DFT results

compound, symmetry, system, functional, remark, highest-frequency Γ mode without LO–TO splitting [cm⁻¹], observed
ScGa2Al2N5, R3m, +0.5% biaxial strain in the (0001) plane, GGA-PBEsol, without LO-TO splitting, 778, -
Sc2O2S (scandium oxysulfide), P63/mmc, -, r²SCAN, without LO-TO splitting, 621, -
Ga4N3P, P3m1, -, GFN1-xTB (tight binding), without LO-TO splitting, 463, -
intermetallic TiRuIrAl, F-43m, -, GGA-PBEsol, without LO-TO splitting, 329, -
intermetallic LiTaRuPb, F-43m, -, PET-OMat-S (machine-learned potential), without LO-TO splitting, 379, -
intermetallic MoCo4Pt, F-43m, -, GGA-PBEsol, without LO-TO splitting, 421, -
TiMo4Al3, I4/mmm, on the lattice of TiCu4Al3, r²SCAN, without LO-TO splitting, 440, -
LaYSb2O8, I-4, -, r²SCAN, without LO-TO splitting, 736, -
Ba2MgAl2As4 (barium magnesium aluminum arsenide), C2/m, -, PET-OMAD-S (machine-learned potential), without LO-TO splitting, 365, -
GaCu2BS4, I-4, uniaxially strained by +4.5% along [100], PET-OMAD-S+D3(BJ) (machine-learned potential), without LO-TO splitting, 629, -
MgCd3Sn2O8, R-3m, -, r²SCAN, without LO-TO splitting, 686, -
intermetallic MoNi2Al, P4/mmm, -, GGA-PBEsol, without LO-TO splitting, 332, -
4H-silicon carbide, -, -, GGA-PBEsol, without LO-TO splitting, 908, "SiC (3-layer polytype, F-43m): highest zone-centre phonon = 795 cm⁻¹ (Raman)"
intermetallic NiPtCu8, P4/m, "(001) in-plane biaxial strain of +1.6%, no out-of-plane cell relaxation", r²SCAN, without LO-TO splitting, 233, -
intermetallic Ru5Cu, P-6m2, -, MACE-MPA-0 (machine-learned potential), without LO-TO splitting, 224, -
PInO3, Pnma, -, SevenNet-l3i5 (machine-learned potential), without LO-TO splitting, 796, -
CdB2ZrS3O3, P1, -, GGA-PBEsol, without LO-TO splitting, 1271, -
LiF (lithium fluoride), -, -, r²SCAN, without LO-TO splitting, 319, highest zone-centre phonon = 305.2 cm⁻¹
Na3AuO (sodium gold oxide), Pm-3m, +3% equibiaxial strain in (001), GGA-PBEsol, without LO-TO splitting, 405, -
C18H12N2Se2, P-1, -, rVV10, without LO-TO splitting, 3203, -
Cu2ZnSiSe4 (copper zinc silicon selenide), I-4, -, r²SCAN, without LO-TO splitting, 389, -
Al4NP2As, Pmm2, -0.5% uniaxial strain along [001], r²SCAN, without LO-TO splitting, 539, -
Au3SF2, Immm, -, HSE06+D3(BJ), without LO-TO splitting, 368, -
HgAg4Si2S7, Cc, -, r²SCAN, without LO-TO splitting, 567, -